Cr3Si [Pm-3n] | r²SCANh (remark: in the listed cell's axes, as a mean over any domains of the calculated R-3c structure) | elastic stiffness coefficient c11: 188 GPa | elastic stiffness coefficient c12: 57.2 GPa | elastic stiffness coefficient c13: 57.2 GPa | elastic stiffness coefficient c33: 188 GPa | elastic stiffness coefficient c44: 89.2 GPa | elastic stiffness coefficient c66: 89.2 GPa; vs measured: C11 = 416 GPa, C12 = 98.7 GPa, C44 = 128.7 GPa (single crystal, ultrasonic wave speeds)
ISTm [Pmmn] | r²SCAN+rVV10 (remark: 4f levels left out) | energy above the ground-state hull: 0.0 meV per atom | crystallographic density D_x: 5.56 g/cm^3 | DFT+SOC formation energy: -2.058 eV atom⁻¹